Computed values

When spinel ZnCr2S4 (space group Fd-3m) is calculated with r2SCAN, the magnetic moment is 0.86 μB per atom. Experimentally, ZnCr2S4 (Fd-3m) has a saturation moment per atom of 0.8571 μB (single crystal, in a saturating field, 1.5 K, pulsed-field magnetisation).
We ran r2SCAN on BeSnP2 (space group P3m1) and found that its magnetic moment is 0.00 μB per atom.
We ran TM on Fe3PtNi4 (space group C2/m) (-1.5% (010) biaxial strain) and found that its magnetic moment is 1.42 μB per atom.
We ran r2SCAN on CaFeIrGe2 (space group I-4m2) and found that its magnetic moment is 0.00 μB per atom.
When Tl2PbCuF6 (space group P-1) is calculated with r²SCAN+U, the magnetic moment is 0.00 μB per atom.
When La2As (space group I4/mmm) is calculated with r²SCAN+rVV10, the magnetic moment is 0.25 μB per atom.
When Ti2Nb2C3N (space group R-3m) is calculated with r2SCAN, the magnetic moment is 0.00 μB per atom.
When Co5Li (space group P4/mmm) is calculated with HSE06, the magnetic moment is 1.61 μB per atom.
We ran r2SCAN on Ti6In2H (space group Fm-3m) and found that its magnetic moment is 0.00 μB per atom.
We ran r2SCAN on Zr3MnCo7Ir (space group R3m) and found that its magnetic moment is 1.06 μB per atom.
We ran r2SCAN on Cr2Rh3 (space group I4/mmm) and found that its magnetic moment is 0.00 μB per atom.
We ran r²SCAN+U on GaCrNbO6 (space group P4_2nm) and found that its magnetic moment is 0.22 μB per atom.